Experimentally, unstrained Cd (P63/mmc) has a band gap of 0 eV (a metal, no gap). Within r2SCAN, hcp cadmium [P63/mmc, no. 194] (-1.5% biaxial strain in the (10-10) plane) is found to have a theoretical band gap of 0.00 eV. Within r2SCAN, BCoHO3 [P-1, no. 2] is found to have a largest atomic moment of 2.53 μB, a magnetisation of 0.00 T and a lead of parallel spins over the best other order of -13.7 meV per magnetic atom. Within r2SCAN, Br2Cd2Se [P-3m1, no. 164] is found to have a mean electron effective mass of 0.36 electron masses. Within r2SCAN, Ti3RhCu [I4mm] is found to have a net magnetic moment of 0.00 μB per atom. CrLiS2 [C2/m, no. 12] (+1% uniaxial strain along [001], other dimensions held) was studied in PBEsol, where its mean distance to the nearest neighbour equals 2.424 Å, its shortest distance from Li to its first shell of neighbours equals 2.554 Å and its longest distance from Li to its first shell of neighbours equals 2.582 Å. In the lab, SrTl (Pm-3m) shows a volume of 32.92 Å³/atom (diffraction). Within PBE, SrTl [Pm-3m, no. 221] is found to have a volume of 35.3 Å³ per atom. Ag2BaC4N4 [I4/mmm, no. 139] (compare: mixture) was studied in PBE against the same mixture, where its energy in PBE above the mixture of its competing phases equals 301 meV per atom. Within rSCAN, zinc-blende BeSe [F-43m] (-0.75% biaxial strain in the (001) plane) is found to have a mean electron effective mass of 0.34 electron masses. Experimentally, HgSe (F-43m) has a volume of 28.15 Å³/atom (diffraction). Within r²SCAN+rVV10, tiemannite (mercury selenide) is found to have a volume of 29.0 Å³ per atom. Within r²SCAN+rVV10, Ag3AsI6 [P-3, no. 147] is found to have a density of 5.41 g/cm³, an energy above competing phases of 11 meV/atom and a cohesive energy of 2.36 eV/atom. Within MACE-MPA-0 (machine-learned potential), AlB2N2P [P3m1] (-1% biaxial strain in the (0001) plane) is found to have a volume of 9.5 Å³ per atom. Measurements on ZnSe (F-43m) find a density of 5.266 g/cm³ (cubic, 300 K) and a cohesive energy of 125 kcal/mol. zinc selenide was studied in r2SCAN, where its density equals 5.27 g/cm³, its energy above competing phases equals -527 meV/atom and its cohesive energy equals 2.85 eV/atom.